{"compound": "monoclinic Cd2Sn2SbP3", "space_group": "C2, No. 5", "method": "r²SCAN+SOC", "remark": "The undoped crystal's own electrons and holes change the coefficient by 10 μV/K or more up to 10¹⁸ per cm³ at 600 K and up to 10¹⁹ at 900 K, and the second set's often at heavier doping and lower temperature too. Those values, of which some even have their sign reversed, hang on the gap, and on giving electrons and holes the same relaxation time. r2SCAN usually makes a gap too narrow. HSE06 gives these bands a gap of 0.79 eV", "Seebeck coefficient along the most conductive principal axis at 300 K without doping [uV/K]": -496, "Seebeck coefficient along the most conductive principal axis at 600 K without doping [uV/K]": -261, "Seebeck coefficient along the most conductive principal axis at 900 K without doping [uV/K]": -166, "undoped Seebeck coefficient along the second-best conducting direction at 300 K [uV/K]": -565, "undoped Seebeck coefficient along the second-best conducting direction at 600 K [uV/K]": -272, "undoped Seebeck coefficient along the second-best conducting direction at 900 K [uV/K]": -175}
{"compound": "monoclinic BeAl2Ge2As4", "space_group": "C2, No. 5", "method": "r²SCAN+rVV10", "net magnetic moment μ [Bohr magnetons per atom]": 0.0}
{"compound": "monoclinic Zn2VO3(PO4)", "space_group": "Cm, No. 8", "system": "valence-band holes", "method": "HSE06+SOC", "(S²σ/τ)_max at T = 300 K [×10¹⁰ W/(m K² s)]": 6.7, "(S²σ/τ)_max at T = 600 K [×10¹⁰ W/(m K² s)]": 16, "(S²σ/τ)_max at T = 900 K [×10¹⁰ W/(m K² s)]": 24}
{"compound": "amorphous Ga40O60", "system": "substitutional Sn impurity at the Ga site, mean over sites", "method": "HSE06", "remark": "this method missed its lab check; a learned potential made the glass; often inside a band", "0 → -1 charge transition level above the valence band top, atoms fixed in the relaxed structure of charge state 0 [eV]": 3.97, "vertical trap depth below the conduction band edge for q = 0 → -1 [eV]": -0.26}
{"compound": "TiN on 3C-SiC(001)", "method": "r²SCAN with HSE06 band edges", "remark": "this method failed its lab check", "φ_Bn [eV]": -0.04, "φ_Bp [eV]": 2.26}
{"compound": "tetragonal SrZn6", "space_group": "P4/mmm, No. 123", "method": "r2SCAN", "lattice constant a [Å]": 4.095, "cell length c [Å]": 8.218, "average first-shell bond length around the Zn site [Å]": 2.555}
{"compound": "trigonal La6Cu6O17", "space_group": "P312, No. 149", "method": "r2SCAN", "5d orbital population per La atom (occupied states)": 1.2, "La 5d-band center vs. E_F (occupied states) [eV]": -2.98, "4f orbital population per La atom (occupied states)": 0.2, "La 4f-band center vs. E_F (occupied states) [eV]": -1.85, "3d orbital population per Cu atom (occupied states)": 9.1, "Cu 3d-band center vs. E_F (occupied states) [eV]": -3.27}
{"compound": "tetragonal CdZnTe2", "space_group": "P-4m2, No. 115", "method": "PBEsol", "V/N [A^3/atom]": 31}
{"compound": "orthorhombic Sc2Co2Al", "space_group": "Immm, No. 71", "method": "r2SCAN", "theoretical E_g [eV]": 0.0}
{"compound": "tetragonal BaCoO2", "space_group": "I-42d, No. 122", "method": "r2SCAN", "rigidity modulus [GPa]": 28, "Young's modulus (Y) [GPa]": 76}
{"compound": "CsCl-type CsI", "space_group": "Pm-3m", "system": "on the r2SCAN+rVV10 structure", "method": "HISS", "theoretical E_g [eV]": 5.3, "experiment": "band gap = 6.2 eV"}
{"compound": "monoclinic C7H10N2O6", "space_group": "P2_1, No. 4", "method": "r²SCAN+rVV10", "theoretical lowest direct bandgap [eV]": 5.02}
{"compound": "triclinic Li2AgHgF8", "space_group": "P-1, No. 2", "method": "r2SCAN", "net magnetic moment μ [Bohr magnetons per atom]": 0.0}
{"compound": "trigonal Ca2Rh12Si7", "space_group": "P-3, No. 147", "method": "r2SCAN", "shortest Rh–Si bond length [Å]": 2.35, "shortest Ca–Si bond length [Å]": 3.08}
{"compound": "orthorhombic Ti5Ir", "space_group": "Cmmm, No. 65", "method": "PBEsol", "bulk modulus B [GPa]": 152}
{"compound": "LiPd4HgP", "space_group": "P4/mmm", "method": "r2SCAN", "density of states at the Fermi level [per eV per atom]": 0.23}
{"compound": "triclinic RbGaAs2O7", "space_group": "P-1, No. 2", "method": "r2SCAN", "Ga-site V_zz [×10²¹ V/m²]": 2.59, "(V_xx − V_yy)/V_zz at the Ga site": 0.19, "magnitude of the Ga quadrupole coupling constant [MHz]": 10.7, "maximum gallium nuclear quadrupole resonance (NQR) frequency [MHz]": 5.39}
{"compound": "Mg2ZrIn5", "space_group": "C222", "method": "LDA", "electronic density of states near the Fermi level (within about 0.4 eV) [states/eV per atom]": 0.500}
{"compound": "Cs2RbTlF4", "space_group": "P2/m", "method": "r2SCAN", "Rb-site V_zz [×10²¹ V/m²]": 2.96, "(V_xx − V_yy)/V_zz at the Rb site": 0.25, "magnitude of the Rb quadrupole coupling constant [MHz]": 9.55, "maximum rubidium nuclear quadrupole resonance (NQR) frequency [MHz]": 4.82, "Tl-site V_zz [×10²¹ V/m²]": 3.22, "(V_xx − V_yy)/V_zz at the Tl site": 0.07}
{"compound": "tetragonal TiTaNiPt", "space_group": "P4mm, No. 99", "method": "r2SCAN", "mean Bader basin volume V_Bader of Ti [Å³]": 9.8, "mean Bader basin volume V_Bader of Ta [Å³]": 17.0, "mean Bader basin volume V_Bader of Ni [Å³]": 12.9, "mean Bader basin volume V_Bader of Pt [Å³]": 20.2}
{"compound": "MgHg3S2Te2", "space_group": "R3m", "method": "PBEsol", "V/N [A^3/atom]": 29}
{"compound": "tetragonal Y2Al2Sn", "space_group": "P4/mbm, No. 127", "method": "r2SCAN", "wavelength at the reflectance minimum [nm]": 430, "reflectivity at the dip [%]": 49}
{"compound": "TiNb4Mn5", "space_group": "P4/mmm", "method": "r2SCAN", "ω_p [eV]": 4.67, "Fermi velocity v_F (rms) [×10⁵ m/s]": 5.95, "figure of merit ρ_0λ [×10⁻¹⁶ Ω m²]": 14.4, "ω_p,min [eV]": 4.24, "ħω_p (max) [eV]": 4.88, "best-axis ρλ [×10⁻¹⁶ Ω m²]": 13.7}
{"compound": "Ba2Pt4InGa3", "space_group": "P-4m2", "method": "r2SCAN", "Ba-site V_zz [×10²¹ V/m²]": 1.58, "(V_xx − V_yy)/V_zz at the Ba site": 0.43, "magnitude of the Ba quadrupole coupling constant [MHz]": 9.02, "maximum barium nuclear quadrupole resonance (NQR) frequency [MHz]": 4.64, "In-site V_zz [×10²¹ V/m²]": -0.70, "(V_xx − V_yy)/V_zz at the In site": 0.00}